| formula | symmetry | case | theory | volume per atom [Å^3/atom] | measured |
|---|---|---|---|---|---|
| Ca2As | I4/mmm, no. 139 | - | PBEsol | 26.4 | - |
| Hf3VCo4 | P4/mmm, no. 123 | (001) in-plane biaxial strain of +2% | PBEsol | 14.5 | - |
| Cs2PtCl2Br2 | Pmm2, no. 25 | (001) in-plane biaxial strain of -3% | PBEsol | 36.6 | - |
| titanium silicon carbide MAX phase | - | - | r2SCAN | 12.0 | volume 12.06 Å³/atom (diffraction) |
| MgSc2Fe | P4/mmm, no. 123 | (001) in-plane biaxial strain of -2% | TM | 18.6 | - |
| barium disulfide (BaS2) | I4/mcm, no. 140 | (001) in-plane biaxial strain of +1% | r2SCAN | 28.1 | unstrained BaS2 (C2/c): volume 29.04 Å³/atom (diffraction) |
| Zr5Mn4Rh | P4/mmm, no. 123 | - | r2SCAN | 18.7 | - |
| CsAgSe | P4/nmm, no. 129 | - | r2SCAN+rVV10 | 29.8 | - |
| TaNb5 | Cmmm, no. 65 | - | r2SCAN | 18.0 | - |
| Ti4PtC2 | Cmcm, no. 63 | - | r2SCAN | 13.1 | - |
| Nd5Co21B4 | P6/mmm, no. 191 | - | r2SCAN | 13.1 | volume 13.25 Å³/atom (diffraction) |
| Mg2ZnIn2 | Amm2, no. 38 | - | r2SCAN | 21.4 | - |